Simulation summary

MnFe(PO4)2 [Pmn21, orthorhombic] by HSE06 hybrid DFT -> electronic permittivity 3.55, refractive index 1.89, birefringence 0.110, reflectance below the gap 0.094, electronic polarisability 15.2 Å³ per formula unit
SrMo3O6(PO4)2 [P21/m, monoclinic] by HSE06 hybrid DFT -> electronic permittivity 3.53, refractive index 1.88, birefringence 0.209, reflectance below the gap 0.093, electronic polarisability 28.9 Å³ per formula unit
InSiTe3 [P-31m, trigonal] by r2SCAN and r2SCAN+rVV10 -> electronic permittivity 11.0, ionic permittivity 6.20, refractive index 3.32, birefringence 0.605, reflectance below the gap 0.288, electronic polarisability 28.7 Å³ per formula unit
ZnS [P63mc, hexagonal] by r2SCAN meta-GGA -> electronic permittivity 5.43, ionic permittivity 3.09, refractive index 2.33, birefringence 0.002, reflectance below the gap 0.159, electronic polarisability 5.57 Å³ per formula unit; vs expt.: ZnS (phase not stated): electronic permittivity = 5.14 (298 K); ZnS (wurtzite, P63mc): size of the birefringence = 0.004 (single crystal, at 1400 nm); ZnS (zincblende, F-43m): refractive index = 2.25 (at 10600 nm)
K2CuP2O7 [P-421m] by r2SCAN and HSE06 -> electronic permittivity 2.43, ionic permittivity 3.08, refractive index 1.56, birefringence 0.101, reflectance below the gap 0.048, electronic polarisability 13.8 Å³ per formula unit
monoclinic K3Na(SeO4)2 by HSE06 hybrid DFT -> electronic permittivity 2.37, refractive index 1.54, birefringence 0.014, reflectance below the gap 0.045, electronic polarisability 16.6 Å³ per formula unit
Mg2InNbN4 [Pmn21, orthorhombic] by HSE06 hybrid DFT -> electronic permittivity 5.22, refractive index 2.28, birefringence 0.182, reflectance below the gap 0.153, electronic polarisability 15.3 Å³ per formula unit
LaAgSnTe3 [P21/m, monoclinic] by HSE06 hybrid DFT -> electronic permittivity 11.9, refractive index 3.45, birefringence 0.164, reflectance below the gap 0.303, electronic polarisability 35.4 Å³ per formula unit
PdPS [Pbcn, orthorhombic] by r2SCAN and r2SCAN+rVV10 -> electronic permittivity 12.1, ionic permittivity 1.31, refractive index 3.48, birefringence 0.973, reflectance below the gap 0.307, electronic polarisability 10.2 Å³ per formula unit
Dy3GaO6 [Cmc21] by r2SCAN meta-GGA -> electronic permittivity 3.88, ionic permittivity 9.45, refractive index 1.97, birefringence 0.038, reflectance below the gap 0.107, electronic polarisability 15.4 Å³ per formula unit
La2CuPdO6 [P21/c, monoclinic] by PBEsol+U -> electronic permittivity 9.39, ionic permittivity 13.8, refractive index 3.06, birefringence 0.114, reflectance below the gap 0.258, electronic polarisability 21.7 Å³ per formula unit
α-Ca2P2O7 by HSE06 hybrid DFT -> electronic permittivity 2.55, refractive index 1.60, birefringence 0.015, reflectance below the gap 0.053, electronic polarisability 11.6 Å³ per formula unit; vs expt.: refractive index = 1.584 (α, at 589 nm, least principal value)
Ba4GaTaO8 [Cmmm] by r2SCAN meta-GGA -> electronic permittivity 4.15, ionic permittivity 20.9, refractive index 2.04, birefringence 0.011, reflectance below the gap 0.117, electronic polarisability 26.8 Å³ per formula unit
K2Hf3O6(O2) [P-1, triclinic] by r2SCAN0 -> electronic permittivity 2.93, lowest optical vibration at Γ 61 cm⁻¹, highest vibration at Γ, with the longitudinal shift 1005 cm⁻¹
CuSn(NH3)2(OH)6 [P-1, triclinic] by HSE06 hybrid DFT -> electronic permittivity 2.80, refractive index 1.67, birefringence 0.070, reflectance below the gap 0.064, electronic polarisability 14.9 Å³ per formula unit
LuOI [P4/nmm, tetragonal] by r2SCAN and r2SCAN+rVV10 -> electronic permittivity 4.61, ionic permittivity 8.55, refractive index 2.15, birefringence 0.196, reflectance below the gap 0.133, electronic polarisability 8.82 Å³ per formula unit
Ba3SrO4 [Cmmm, orthorhombic] by r2SCAN meta-GGA -> electronic permittivity 3.81, ionic permittivity 50.7, refractive index 1.95, birefringence 0.001, reflectance below the gap 0.104, electronic polarisability 18.7 Å³ per formula unit
CaBiO2Cl [P21/m, monoclinic] by HSE06 hybrid DFT -> electronic permittivity 3.65, refractive index 1.91, birefringence 0.138, reflectance below the gap 0.098, electronic polarisability 11.1 Å³ per formula unit
SrCu2GeSe4 [I222, orthorhombic] by HSE06 hybrid DFT -> electronic permittivity 6.70, refractive index 2.59, birefringence 0.238, reflectance below the gap 0.196, electronic polarisability 30.3 Å³ per formula unit
KF [Fm-3m, cubic] by GGA-PBEsol -> electronic permittivity 2.02; vs expt.: electronic permittivity = 1.85
orthorhombic FeTe2 by HSE06 hybrid DFT -> electronic permittivity 14.2, refractive index 3.77, birefringence 0.617, reflectance below the gap 0.337, electronic polarisability 12.4 Å³ per formula unit
CaRuO4 [I41/amd, tetragonal] by r2SCAN and HSE06 -> electronic permittivity 3.54, ionic permittivity 9.68, refractive index 1.88, birefringence 0.144, reflectance below the gap 0.094, electronic polarisability 9.68 Å³ per formula unit
gamma-BaP2O6 by r2SCAN meta-GGA -> electronic permittivity 2.66, ionic permittivity 4.67, refractive index 1.63, birefringence 0.021, reflectance below the gap 0.058, electronic polarisability 10.8 Å³ per formula unit; vs expt.: BaP2O6 (amorphous): refractive index = 1.5899 (at 546.1 nm)
distorted infinite-layer CaFeO2 by r2SCAN+U and HSE06 -> electronic permittivity 4.43, ionic permittivity 8.12, refractive index 2.10, birefringence 0.081, reflectance below the gap 0.127, electronic polarisability 6.53 Å³ per formula unit